ThMg35B72 (P6/mmm) by r²SCAN -> calculated band gap 0.00 eV
La5RuZn2 (Pbam) by r²SCAN -> reflectance (450 nm) 55 %, reflectance (550 nm) 60 %, reflectance (633 nm) 59 %, reflectance (650 nm) 60 %
Cu3(SeO3)2Cl2 (C2/m) by r2SCAN+rVV10 and HSE06 -> highest polar longitudinal frequency 837 cm-1
α-Na2MgPb by r²SCAN -> states at the Fermi level per eV per atom of its element (Pb 6s) 0.00, states at the Fermi level per eV per atom of its element (Pb 6p) 0.060
K3Sr2PdO6 (C2/m) by r²SCAN -> magnetic moment 0.08 μB/atom
ordered AlP0.2As0.6Sb0.2 (R3m) by r²SCAN -> formation energy -0.54 eV/atom
K2BaNpF8 (I-4m2) by r²SCAN -> site moments (Np) 2.65 μB
rhombohedral PbNb2O6 (R3m) by r²SCAN -> volume 13.8 Å³/atom [observed: volume 13.62 Å³/atom (diffraction)]